Simulation summary

Crystal, Symmetry, Case, Theory, Result, measured
ZrSnS4, P2/m, "2D sheet, thickness of 4 layers", MACE-MPA-0+D3(BJ) (machine-learned potential), energy of cleavage 0.45 J m-2, -
GdCo2IrB2, Cmmm, -, DFT (r2SCAN), net spin moment 0.00 μ_B/atom, -
GaBIn2P4, P-4m2, superlattice with 2/2 periodicity, DFT (PBE), ρ 4.332 g/cm³; mean nearest-neighbour (NN) spacing 2.327 Å; cell length a 3.818 Å; length of lattice vector c 22.83 Å; mean Ga–neighbor distance (4 nearest neighbors) 2.359 Å; mean B–neighbor distance (4 nearest neighbors) 2.166 Å, -
YAl2AsSe6, Pm, -, r2SCAN+rVV10, ρ 4.36 g/cm³; cohesive energy per atom 4.15 eV/atom, -
Ga2Al2C3, F-43m, -, DFT (r2SCAN), ρ 4.72 g/cm³; cohesive energy per atom 4.94 eV/atom, -
GaAlO3, R3m, -0.5% biaxial strain in the (0001) plane, PET-OMat-S+D3(BJ) (machine-learned potential), strain energy 0.606 meV atom⁻¹; average in-plane stress (tensile positive) -1.863 GPa, -
CoFeF6, P2_1/c, element: Co, PBEsol+U+V (U and V by linear response), PBEsol+U+V max. site moment 3.97 Bohr magnetons, -
LiCaZr2F11, P1, -, DFT (r2SCAN), ρ 3.39 g/cm³; cohesive energy per atom 5.61 eV/atom, -
Hg2STe, R3m, on the lattice of Cd2STe, Stillinger-Weber (force field), Voigt–Reuss–Hill shear modulus 16.26 GPa; modulus of elasticity (Hill average) 44.04 GPa; single-crystal elastic constant C11 70.63 GPa; single-crystal elastic constant C12 39.02 GPa; single-crystal elastic constant C13 38.30 GPa; single-crystal elastic constant C33 82.00 GPa, -
Ca2BeAsP, Cmc21, -, hybrid DFT (HSE06), net spin moment 0.00 μ_B/atom, -
Mn2CrOsO6, R3, -, r2SCAN+U, ρ 7.00 g/cm³, -
rock-salt TaC, -, (001)-plane biaxial strain: +1.6%, DFT (PBEsol), lowest zone-centre optic mode frequency (negative when imaginary) 507.5 cm^-1; phonon contribution to the basal-plane electrical resistivity at 300 K 20.06 micro-ohm cm; phonon contribution to the c-axis resistivity at 300 K 15.00 micro-ohm cm; λ 0.872; mean free path of electrons at 300 K 4.030 nm, "unstrained TaC (Fm-3m): resistivity 25 μΩ cm (295 K, handbook value); unstrained TaC (fcc, Fm-3m): resistivity 30 μΩ cm (pyrolytic deposit); unstrained TaC (rock salt, Fm-3m): electron–phonon coupling constant 0.65 (powder, by McMillan's formula, specific heat and Tc with McMillan formula)"